At the DFT-r2SCAN level, Ho₂O₂Se [#164] (temperature: 300 K) shows a κph ∥ a of 18 W/mK, a LTC along the b-axis of 18 W/mK and a κL along c of 11 W/mK.
According to DFT-r2SCAN, GdAl₃(BO₃)₄ [#155] (temperature: 600 K) has a lattice component of thermal conductivity (κl) of 5.3 W/mK, a lattice thermal conductivity κl in the absence of isotopic disorder of 5.3 W/mK, a κL at 100 nm grain size of 4.7 W/mK, a lattice contribution to the thermal diffusivity of 1.4 mm²/s, a volumetric heat capacity at constant volume of 3.78 MJ/(m³ K) and a heat-capacity-weighted anharmonic linewidth-to-frequency ratio in percent of 2.4.
At the DFT-r2SCAN level, Pb2As2O5 [P21/c] (at 300 K) shows a κph ∥ a of 0.99 W/mK, a LTC along the b-axis of 1.1 W/mK and a κL along c of 0.94 W/mK.
According to DFT-r2SCAN, TlBS₂ [#166] (temperature: 600 K) has a lattice component of thermal conductivity (κl) of 0.59 W/mK, a lattice thermal conductivity κl in the absence of isotopic disorder of 0.60 W/mK, a κL at 100 nm grain size of 0.58 W/mK, a lattice contribution to the thermal diffusivity of 0.33 mm²/s, a volumetric heat capacity at constant volume of 1.82 MJ/(m³ K) and a heat-capacity-weighted anharmonic linewidth-to-frequency ratio in percent of 7.7.
At the DFT-r2SCAN level, Cu₂B₂SeS₃ [#5] (temperature: 300 K) shows a lattice component of thermal conductivity (κl) of 9.0 W/mK, a lattice thermal conductivity κl in the absence of isotopic disorder of 9.2 W/mK, a κL at 100 nm grain size of 3.7 W/mK, a lattice contribution to the thermal diffusivity of 4.0 mm²/s, a volumetric heat capacity at constant volume of 2.26 MJ/(m³ K) and a heat-capacity-weighted anharmonic linewidth-to-frequency ratio in percent of 1.7.
According to DFT-r2SCAN, Sr₆Y₂Al₄O₁₅ [#5] (temperature: 300 K) has a lattice component of thermal conductivity (κl) of 1.1 W/mK, a lattice thermal conductivity κl in the absence of isotopic disorder of 1.1 W/mK, a κL at 100 nm grain size of 1.1 W/mK, a lattice contribution to the thermal diffusivity of 0.50 mm²/s and a volumetric heat capacity at constant volume of 2.25 MJ/(m³ K).
At the DFT-r2SCAN level, Na2PdH4 [I4/mmm] (at 300 K) shows a κph ∥ a of 4.5 W/mK, a LTC along the b-axis of 4.5 W/mK and a κL along c of 3.1 W/mK.
At the DFT-r2SCAN level, V₃Se₄ [#12] (temperature: 600 K) shows a lattice component of thermal conductivity (κl) of 3.6 W/mK, a lattice thermal conductivity κl in the absence of isotopic disorder of 3.7 W/mK, a κL at 100 nm grain size of 2.9 W/mK, a lattice contribution to the thermal diffusivity of 1.7 mm²/s, a volumetric heat capacity at constant volume of 2.10 MJ/(m³ K) and a heat-capacity-weighted anharmonic linewidth-to-frequency ratio in percent of 1.9.
At the DFT-r2SCAN level, SnP₂O₇ [#14] (temperature: 600 K) shows a lattice component of thermal conductivity (κl) of 1.5 W/mK, a lattice thermal conductivity κl in the absence of isotopic disorder of 1.5 W/mK, a κL at 100 nm grain size of 1.4 W/mK, a lattice contribution to the thermal diffusivity of 0.59 mm²/s, a volumetric heat capacity at constant volume of 2.57 MJ/(m³ K) and a heat-capacity-weighted anharmonic linewidth-to-frequency ratio in percent of 6.0.
According to DFT-r2SCAN, Li₃NbO₄ [#13] (temperature: 300 K) has a lattice component of thermal conductivity (κl) of 3.5 W/mK, a lattice thermal conductivity κl in the absence of isotopic disorder of 3.5 W/mK, a κL at 100 nm grain size of 2.8 W/mK, a lattice contribution to the thermal diffusivity of 1.0 mm²/s, a volumetric heat capacity at constant volume of 3.37 MJ/(m³ K) and a heat-capacity-weighted anharmonic linewidth-to-frequency ratio in percent of 5.5.
According to r2SCAN+rVV10, P [#164] (temperature: 300 K) has a κph ∥ a of 120 W/mK, a LTC along the b-axis of 120 W/mK and a κL along c of 7.2 W/mK. As measured, P (Cmce) has a thermal conductivity of 28 W/(m K) (along c, 300 K, beam-offset time-domain thermoreflectance). As measured, P (P4) has a thermal conductivity of 0.235 W/(m K) (300 K).
At the DFT-r2SCAN level, Ca2HfZrN4 [P2/m] (at 300 K) shows a κph ∥ a of 10 W/mK, a LTC along the b-axis of 11 W/mK and a κL along c of 7.0 W/mK.
At the DFT-r2SCAN level, BaSi₂P₂ [#105] (temperature: 600 K) shows a lattice component of thermal conductivity (κl) of 1.7 W/mK, a lattice thermal conductivity κl in the absence of isotopic disorder of 1.7 W/mK, a κL at 100 nm grain size of 1.1 W/mK, a lattice contribution to the thermal diffusivity of 0.98 mm²/s, a volumetric heat capacity at constant volume of 1.69 MJ/(m³ K) and a heat-capacity-weighted anharmonic linewidth-to-frequency ratio in percent of 2.7.
At the r2SCAN+U level, LiMn₄O₈ [#19] (temperature: 600 K) shows a lattice component of thermal conductivity (κl) of 6.2 W/mK, a lattice thermal conductivity κl in the absence of isotopic disorder of 6.3 W/mK, a κL at 100 nm grain size of 4.2 W/mK, a lattice contribution to the thermal diffusivity of 1.7 mm²/s, a volumetric heat capacity at constant volume of 3.58 MJ/(m³ K) and a heat-capacity-weighted anharmonic linewidth-to-frequency ratio in percent of 2.2.
According to r2SCAN+rVV10, K₂ThSeS₂ [#12] (temperature: 600 K) has a lattice component of thermal conductivity (κl) of 0.85 W/mK, a lattice thermal conductivity κl in the absence of isotopic disorder of 0.85 W/mK, a κL at 100 nm grain size of 0.75 W/mK, a lattice contribution to the thermal diffusivity of 0.62 mm²/s, a volumetric heat capacity at constant volume of 1.37 MJ/(m³ K) and a heat-capacity-weighted anharmonic linewidth-to-frequency ratio in percent of 7.2.
According to DFT-r2SCAN, rock-salt TmN (temperature: 300 K) has a lattice component of thermal conductivity (κl) of 28 W/mK, a lattice thermal conductivity κl in the absence of isotopic disorder of 28 W/mK, a κL at 100 nm grain size of 17 W/mK, a lattice contribution to the thermal diffusivity of 11 mm²/s, a volumetric heat capacity at constant volume of 2.52 MJ/(m³ K) and a heat-capacity-weighted anharmonic linewidth-to-frequency ratio in percent of 1.4.